Calculated properties

Task: estimate the r²SCAN result for ZrNiGa5 (P4/mmm).
Answer: bulk modulus B 111 GPa

Measurements on GeO2 (rutile, P42/mnm) find a band gap of 4.68 eV (10 K, optical absorption).
Q: What does HSE06 give for monoclinic GeO2 (P21/c)?
A: The calculated electronic band gap is 4.15 eV.

Task: estimate the r2SCAN+U result for K$_{3}$CrBrF$_{6}$ (Pbam).
Answer: site-projected magnetic moment of Cr 1.63 μB

Task: estimate the r2SCAN+rVV10 result for C$_{10}$H$_{20}$CaN$_{2}$O$_{8}$S$_{2}$ (P$\bar{1}$).
Answer: intralayer electron effective mass 6.3 m₀, electron effective mass m$_{n}$* (density of states) 9.0 m₀, N$_{c}$ at 300 K 6.8e+20 per cm³, energy offset of the second conduction band from the first 0.03 eV, hole effective mass m$_{p}$* 29 m₀ and in-plane hole effective mass m*$_{h}$,∥ 44 m₀